TiMoC2 (P-3m1) by PET-OMat-S (machine-learned potential) => volume per atom 10.7 Å³ per atom
Gd5Rb3O9 (P3m1) by r²SCAN => volume per atom 17.0 Å³ per atom
IrCoMnSb (F-43m) by r²SCAN => volume per atom 14.9 Å³ per atom
MoWCl6 (F222) by r2SCAN+U+rVV10 => volume per atom 24.2 Å³ per atom
wurtz-stannite CdAg2GeS4 by r²SCAN => volume per atom 23.0 Å³ per atom
hcp elemental silver (P63/mmc), +3% strain applied along the [1-100] axis by revPBE => volume per atom 18.4 Å³ per atom [observed: unstrained Ag (P63/mmc): volume 17.81 Å³/atom (diffraction)]
SnIn4 (C2/m), under biaxial strain of +1.5% in the (001) plane by PBE => volume per atom 27.8 Å³ per atom
titanium monoaluminide (TiAl) (P-3m1) by PET-OMAD-S (machine-learned potential) => volume per atom 16.4 Å³ per atom